Simulation summary

Ba3V2O8 [R-3m], on the r2SCAN structure
functional: HISS
calculated minimum direct energy gap: 6.28 eV
expt.: optical gap = 3.57 eV (powder, diffuse reflectance edge)

CeMgPt [P-62m]
functional: DFT (r2SCAN)
zz component of the Mg electric-field-gradient tensor in its principal axis system: 0.78 ×10²¹ V/m²
Mg quadrupolar asymmetry parameter η_Q: 0.39
magnitude of e²qQ/h at the Mg site: 3.78 MHz
highest-frequency Mg NQR line: 1.10 MHz

beryllium tungstate [I41/amd, #141]
functional: hybrid DFT (HSE06)
calculated bandgap: 3.66 eV

LuAgO2 [P63/mmc], +3.38% shear strain between [0001] and [1-100]
functional: DFT (r2SCAN)
ΔE vs. the undeformed cell: 0.418 meV/atom
τ: 0.282 GPa